Compound  Space group  Case  Method  Remark  Result  experiment
Rb$_{2}$Te$_{2}$  No. 189  -  r2SCAN+rVV10  -  K/μ 2.13; longitudinal sound velocity 2.46 km s⁻¹; transverse elastic wave velocity v$_{t}$ 1.32 km s⁻¹; Debye sound velocity v$_{D}$ 1.47 km s⁻¹; Debye temperature T$_{D}$ 122 K; κ$_{min}$ 0.22 W/(m·K)  -
CaTiPd2  P4/mmm  -  r²SCAN  -  formation energy -0.59 eV/atom  -
CoPd5  Cmmm  -  PBEsol  -  unit-cell edge length a 3.808 Å; cell length b 11.48 Å; c-axis length 3.840 Å; volumetric mass density 11.69 g/cm3; nearest-neighbor distance averaged over all atoms 2.668 Å  -
Ag$_{2}$P$_{2}$O$_{7}$  No. 12  -  r²SCAN  -  effective mass of holes in the b direction 0.77 mₑ; hole effective mass m$_{h}$* at 35° from the (001) normal 2.8 mₑ; effective hole mass along a direction 35° from the a axis 8.3 mₑ  -
NpSn3  Pm-3m  -  r²SCAN  -  calculated electronic band gap 0.00 eV  band gap 0 eV (a metal, no gap)
chalcopyrite CuGaTe$_{2}$  -  evaluated at temperature T = 600 K  r2SCAN+rVV10  -  median mean free path of heat-carrying phonons 89 nm; median speed of heat-carrying phonons 2.1 km s⁻¹; median relaxation time of heat-carrying phonons 42 ps  -
Zr$_{4}$ZnN$_{3}$  No. 194  neutral Zr-site vacancy (6-fold site), 48 atoms per supercell  HISS  -  mean density of states in a window of roughly ±0.4 eV centred on E$_{F}$ 0.323 states/eV per atom  -
Fe$_{2}$Ta$_{2}$Te$_{5}$Se  No. 6  -  rVV10  -  cell volume per atom 25.6 Å³/atom  -
K(H$_{2}$SO$_{4}$)(HSO$_{4}$)  No. 14  -  r²SCAN  -  effective mass of holes in the b direction 11 mₑ; m$_{h}$ at 4° to the (100) plane normal 30 mₑ  -
CaPt4Si12  Im-3  -  r²SCAN  -  Ca 3d contribution to N(E$_{F}$) in states per eV per Ca atom 0.24; Pt 5d contribution to N(E$_{F}$) in states per eV per Pt atom 0.14; Si 3p contribution to N(E$_{F}$) in states per eV per Si atom 0.57  -
Mg$_{5}$In$_{6}$Al  No. 71  -  r²SCAN  -  hyperbolic spectral bandwidth Δ(ħω) 0.00 eV; mean ε2 over 800–2500 nm (interband only, no Drude term) 44  -
NiCrO$_{4}$·H$_{2}$O  No. 15  -  r2SCAN+U  -  vibrational Helmholtz free energy at 50 K 130 meV/atom; vibrational Helmholtz free energy at 100 K 129 meV/atom; vibrational Helmholtz free energy at 200 K 121 meV/atom; vibrational Helmholtz free energy at 298 K 108 meV/atom; vibrational Helmholtz free energy at 600 K 38 meV/atom; vibrational Helmholtz free energy at 1000 K -102 meV/atom  -
Sr$_{5}$Nb$_{4}$O$_{15}$  No. 165  O(1s) photoemission peak, reference: IrO2, in space group 136  r²SCAN  -  BE relative to the VBM 527.58 eV; BE shift -2.42 eV; initial-state contribution to the core-level shift -3.72 eV; screening correction to the initial-state core-level shift 1.30 eV  -
single-layer BiOBr contacted by Au(111)  -  -  r2SCAN+rVV10  -  unrelaxed work of adhesion 0.383 J m⁻²; sheet-to-surface distance 3.166 Å; contact work function 5.330 eV; change in vacuum level upon adsorption of the 2D material -0.565 eV  -
Ta2N  P-31m  at 600 K  r²SCAN  -  frequency at which the normalised accumulated lattice thermal conductivity reaches 50% 103 cm⁻¹; frequency at which the normalised accumulated lattice thermal conductivity reaches 90% 166 cm⁻¹  -
Cu$_{3}$(PO$_{4}$)$_{2}$  No. 14  -  HSE06  -  calculated smallest direct gap 3.72 eV  -
Mg$_{2}$Cd$_{3}$TeS$_{4}$  No. 36  temperature: 300, grain: 20, mass of: Mg, mass: 112.4  Boltzmann equation in r2SCAN, with Mg's mass set to 112.4  -  share of κ$_{lat}$ due to interband phonon tunnelling at 300 K (r2SCAN, Boltzmann equation, mass substitution on one element) 3.59 %; 4-phonon to total scattering rate ratio τ$_{4ph}$⁻¹/τ$_{tot}$⁻¹ for heat-carrying modes with one element's mass rescaled (phonon BTE, r2SCAN, 300 K) 16.8 %; phonon mean free path at 50% cumulative lattice thermal conductivity at 300 K (BTE, r2SCAN, one element's mass changed) 127.7 nm; r2SCAN phonon thermal conductivity in the a direction at 300 K from Boltzmann transport theory with one element's mass artificially altered 3.51 W/(m·K); κ$_{l}$,b (300 K, BTE, r2SCAN, mass substitution on one element) 4.15 W/(m·K); r²SCAN Boltzmann transport lattice thermal conductivity κ$_{lat}$ along c at 300 K with an artificial mass for one element 5.03 W/(m·K)  -
MoRhP  No. 62  -  r²SCAN  -  electrical resistivity at 300 K 59.0 μΩ cm  -
MoPtNi$_{2}$  No. 119  -  HSE06  -  formation energy -0.10 eV/atom  -
SrAgGa3  I4mm  -  r²SCAN  -  wavelength of the reflectance dip 460 nm; reflectance at the dip 51 %  -
MgSb2O4  P42/mbc  at 600 K  r²SCAN  -  phononic part of the thermal conductivity 2.2 W/(m·K); isotopically pure κ$_{ph}$ 2.2 W/(m·K); phonon thermal conductivity for a grain size of 100 nm 1.9 W/(m·K); lattice component of thermal diffusivity 0.86 mm²/s; constant-volume volumetric heat capacity ρc_v 2.51 MJ/(m³ K); mode-heat-capacity-weighted average anharmonic linewidth as a percentage of frequency 4.1  -
Y3AlO6  Cmc21  N on O's site, site 4a at 0 0.45 0.71  HSE06  -  ε(+3/+2) − E$_{v}$ 0.88 eV; E$_{c}$ − ε(+3/+2) 5.20 eV; ε(+2/+1) − E$_{v}$ 1.16 eV; E$_{c}$ − ε(+2/+1) 4.91 eV; ε(+1/0) − E$_{v}$ 1.89 eV; E$_{c}$ − ε(+1/0) 4.18 eV  -
tetragonal TlSe  -  evaluated at temperature T = 300 K  r2SCAN+rVV10  -  frequency at which the normalised accumulated lattice thermal conductivity reaches 50% 31 cm⁻¹; frequency at which the normalised accumulated lattice thermal conductivity reaches 90% 81 cm⁻¹  -
La$_{2}$Pd$_{3}$ZnSi$_{4}$  No. 115  -  r²SCAN  -  La-site V$_{zz}$ 5.22 ×10²¹ V/m²; η$_{Q}$(La) 0.59; La quadrupolar coupling magnitude 26.0 MHz; highest pure quadrupole resonance frequency of lanthanum 5.37 MHz; Zn-site V$_{zz}$ -2.80 ×10²¹ V/m²; η$_{Q}$(Zn) 0.00  -
V$_{4}$Al$_{23}$  No. 194  evaluated at temperature T = 600 K  r²SCAN  metallic, and in good metals electrons carry most of the heat; the lattice part leaves out scattering by electrons, so may be too high  κ$_{L}$ along a 2.2 W/(m·K); lattice thermal conductivity along the b axis 2.2 W/(m·K); c-axis lattice thermal conductivity 2.1 W/(m·K)  -
Li$_{4}$PaSe$_{4}$  No. 12  -  HSE06  -  calculated electronic band gap 2.57 eV  -
ZnAl$_{10}$O$_{16}$  No. 160  Al-site vacancy, site at 0 0 0.62, multiplicity 3, Wyckoff letter a  HSE06  -  ε(−2/−3) − E$_{v}$ 1.70 eV; E$_{c}$ − ε(−2/−3) 4.71 eV  -
PtIn$_{7}$GeO$_{8}$  No. 216  -  r²SCAN  has imaginary modes; may be too low, without LO-TO splitting  phonon cutoff frequency 726 cm⁻¹  -
PdCr(NH$_{3}$)$_{4}$O$_{4}$  No. 141  -  r²SCAN  -  r2SCAN gap without SOC 2.70 eV  -
Sr$_{2}$PtCu$_{3}$Ga$_{4}$  No. 115  -  r²SCAN  -  per-atom electron population of the occupied Ga(4p) states 2.5; E$_{F}$-referenced center of mass of the occupied Ga 4p partial DOS -2.59 eV  -
Sr$_{3}$Ca$_{2}$Al$_{5}$Sn  No. 187  -  r²SCAN  -  spectral reflectance R(λ) at 450 nm 54 %; spectral reflectance R(λ) at 550 nm 55 %; spectral reflectance R(λ) at 633 nm 56 %; spectral reflectance R(λ) at 650 nm 54 %  -
(001)-oriented Ru$_{2}$Zn$_{3}$Sn$_{2}$ surface  No. 62  outermost layer Sn, subsurface Zn  r²SCAN  -  change in distance of the outermost Sn atoms from the slab midplane on relaxation -0.32 Å  -